First-principles data

r2SCAN gives PtSe (P6₃/mmc, #194) a lattice constant a of 3.942 Å, a lattice constant c of 5.568 Å, a density of 12.15 g/cm³, a mean distance to the nearest neighbour of 2.668 Å and a mean distance from Se to its 6 nearest neighbours of 2.668 Å.
r2SCAN predicts that chalcopyrite AlAgTe₂ (+0.8% uniaxial strain along [110]) has a lattice constant a of 6.401 Å, a lattice constant c of 12.03 Å, a density of 5.256 g/cm³, a mean distance to the nearest neighbour of 2.676 Å, a shortest distance from Te to its first shell of neighbours of 2.634 Å and a longest distance from Te to its first shell of neighbours of 2.806 Å. Experimentally, unstrained AlAgTe2 (chalcopyrite, I-42d) has a = 6.309, c = 11.85 Å (298 K).
r2SCAN predicts that RaPo (Fm3̄m, #225) has a lattice constant a of 7.399 Å.
PBEsol predicts that Th₃N₄ (R3̄m, #166) has a lattice constant a of 3.856 Å and a lattice constant c of 26.953 Å. As measured, Th3N4 (R-3m) has a = 3.871, c = 27.385 Å (hR7).
HSE06 gives Cu2Ga2SeTe3 (C2) (-2.4% biaxial strain in the (001) plane) a lattice constant a of 12.85 Å, a lattice constant b of 5.830 Å, a lattice constant c of 6.066 Å, a density of 5.926 g/cm³, a mean distance to the nearest neighbour of 2.483 Å and a shortest distance from Te to its first shell of neighbours of 2.556 Å.
PBEsol gives Ga₅AuTe₈ (P4̄2m, #111) a lattice constant a of 5.896 Å and a lattice constant c of 12.05 Å.
vdW-DF-cx gives NbKO₃ (Pm3̄m, #221) a lattice constant a of 3.996 Å. Measurements on NbKO3 (Pm-3m) find a = 4.007 Å (cubic perovskite).
HSE06 gives Cd4HgSe2Te3 (R3m) (+1.2% uniaxial strain along [11-20]) a lattice constant a of 4.521 Å, a lattice constant c of 55.27 Å, a density of 6.013 g/cm³, a mean distance to the nearest neighbour of 2.737 Å, a shortest distance from Cd to its first shell of neighbours of 2.665 Å and a longest distance from Cd to its first shell of neighbours of 2.847 Å.
r2SCAN predicts that CuCoRuTi₃ (I4/mmm, #139) (+0.75% biaxial strain in the (001) plane) has a lattice constant a of 4.332 Å, a lattice constant c of 18.15 Å, a density of 7.160 g/cm³, a mean distance to the nearest neighbour of 2.629 Å, a shortest distance from Cu to its first shell of neighbours of 2.654 Å and a longest distance from Cu to its first shell of neighbours of 3.063 Å.
r2SCAN+U gives CaMn2O4 (Pbcm) a lattice constant a of 3.162 Å, a lattice constant b of 9.994 Å and a lattice constant c of 9.696 Å. As measured, it has a = 3.158, b = 9.992, c = 9.674 Å (orthorhombic postspinel, 300 K, Pbcm setting, powder XRD, on the paper's own axes).
r2SCAN+D3 predicts that LaAuSb2 (P4/nmm) has a lattice constant a of 4.428 Å and a lattice constant c of 10.586 Å. In experiments on it, a = 4.436, c = 10.432 Å (diffraction).
vdW-DF2 gives Nowotny–Juza CdLiP a lattice constant a of 6.292 Å. Measurements on CdLiP (F-43m) find a = 6.087 Å (MgAgAs type).
r2SCAN predicts that AlB2-type LuB₂ has a lattice constant a of 3.230 Å and a lattice constant c of 3.691 Å. When LuB2 (P6/mmm) is measured, a = 3.246, c = 3.704 Å (hexagonal).
PBEsol gives ScInAl2N4 (P3m1) (-1% uniaxial strain along [0001]) a lattice constant a of 3.318 Å, a lattice constant c of 10.54 Å, a density of 4.457 g/cm³, a mean distance to the nearest neighbour of 1.944 Å, a shortest distance from In to its first shell of neighbours of 2.081 Å and a longest distance from In to its first shell of neighbours of 2.192 Å.
PBEsol gives Ga₂PdPtTi₂ (P6̄m2, #187) (at 12 GPa) a lattice constant a of 4.305 Å, a lattice constant c of 5.211 Å, a density of 10.66 g/cm³ and a mean distance to the nearest neighbour of 2.524 Å.
r2SCAN predicts that Y₂C electride has a lattice constant a of 3.620 Å, a lattice constant c of 18.36 Å, a density of 4.538 g/cm³, a mean distance to the nearest neighbour of 2.487 Å and a shortest distance from Y to another atom of 2.487 Å. As measured, it has a = 3.616, c = 17.965 Å.
r2SCAN predicts that BaSO₄ (Pnma, #62) has a lattice constant a of 8.907 Å and a lattice constant b of 5.452 Å. In experiments on it, a = 8.884, b = 5.456, c = 7.157 Å (diffraction, on the paper's own axes).
r2SCAN predicts that Al substituting for Zn in V7Zn (R-3m) (1 in 4) has a lattice constant a of 8.537 Å, a lattice constant c of 10.16 Å, a mean distance from the doped site to its 14 nearest neighbours of 2.783 Å and a change in volume per atom of 0.370 %.
r2SCAN predicts that CaBaF₂ (C2/m, #12) has a lattice constant a of 7.608 Å, a lattice constant b of 4.396 Å, a lattice constant c of 6.783 Å, a density of 3.399 g/cm³, a mean distance to the nearest neighbour of 2.358 Å and a mean distance from Ca to its 2 nearest neighbours of 2.246 Å.
r2SCAN gives NbTa₂TiC₄ (P4/mmm, #123) a lattice constant a of 3.142 Å and a lattice constant c of 8.854 Å.
HSE06 predicts that CsBrCl₂ (P6₃/mmc, #194) (+1% biaxial strain in the (0001) plane) has a lattice constant a of 5.766 Å, a lattice constant c of 14.56 Å, a density of 2.248 g/cm³, a mean distance to the nearest neighbour of 2.679 Å, a shortest distance from Br to its first shell of neighbours of 2.387 Å and a longest distance from Br to its first shell of neighbours of 2.387 Å.
HSE06 gives Ga₂B₃N₅ (Cm, #8) (+1.5% biaxial strain in the (010) plane) a lattice constant a of 9.293 Å, a lattice constant b of 2.751 Å, a lattice constant c of 7.028 Å, a density of 5.049 g/cm³, a mean distance to the nearest neighbour of 1.650 Å and a shortest distance from N to its first shell of neighbours of 1.560 Å.
r2SCAN gives In₂ZnPd₂ (P4/mbm, #127) a lattice constant a of 6.923 Å, a lattice constant c of 3.755 Å, a density of 9.372 g/cm³, a mean distance to the nearest neighbour of 2.651 Å and a shortest distance between two atoms of 2.634 Å.
r2SCAN gives Ta substituting for In in chalcopyrite CuInS2 (I-42d) (1 in 8) a lattice constant a of 5.508 Å, a lattice constant c of 11.12 Å, a mean distance from the doped site to its 4 nearest neighbours of 2.393 Å and a change in volume per atom of -0.593 %.